DFT results

DFT-PBE gives NaLiSO in P3m1, No. 156 a calculated band gap Eg of 0.28 eV. mBJ gives wolframite-type MgWO4 (-1% biaxial strain parallel to (010)) a calculated band gap Eg of 4.23 eV. In experiments on MgWO4 (P2/c), the optical gap is 4.17 eV (at an unstated temperature, by ultraviolet–visible spectroscopy, on a sample made by solid-state reaction). DFT-PBE gives WHfC2 in P-6m2, No. 187 a calculated band gap Eg of 0.00 eV. GW (G0W0 from PBE) gives rock salt MgS (+1% biaxial strain parallel to (001)) a calculated band gap Eg of 4.16 eV. DFT-PBEsol predicts that ordered Ge0.2Si0.8 in R3m, No. 160 (+2% biaxial strain parallel to (10-10)) has a calculated band gap Eg of 0.18 eV. In experiments on Ge0.2Si0.8 (alloy, amorphous), the optical gap is 1.62 eV (film, hydrogenated (a-Si1-xGex:H), glow discharge). HSE06@PBE predicts that HfF2Cl2 in Cmmm, No. 65 has a calculated band gap Eg of 4.90 eV. r2SCAN+rVV10 predicts that LuS3 in Cmcm, No. 63 has a calculated band gap Eg of 0.00 eV. DFT-r2SCAN predicts that Ta2MoB4 in Imm2, No. 44 has a calculated band gap Eg of 0.00 eV.